CaPd2As2 (I4/mmm): theory against experiment

Lattice constant c. Calculations give 10.14 Å with PBEsol, 10.24 Å with r2SCAN and 10.26 Å with PBE. Experiment gives 10.088 Å (ThCr2Si2-type, collapsed tetragonal, powder XRD) and 10.102 Å.

Superconducting temperature. Calculations give 1.3 K with anisotropic Eliashberg theory in PBEsol, 1.4 K with r²SCAN, by Allen and Dynes formula, 1.2 K with r2SCAN, 1.1 K with isotropic Eliashberg theory in PBEsol and 1.4 K with r²SCAN, by McMillan's formula. Measurements give 1.27 K (by heat capacity, on a single crystal).

Heat capacity at 300 K. Calculations give 126 J/(K mol CaPd2As2) with r²SCAN, quasi-harmonic to first order, at constant pressure, with the electrons' part, if any, 125.2 J/(K mol CaPd2As2) with PBEsol and 125 J/(K mol CaPd2As2) with PBEsol, quasi-harmonic to first order, at constant pressure. In the lab it is 123 J/(mol K) (heat capacity, 300 K, relaxation calorimetry).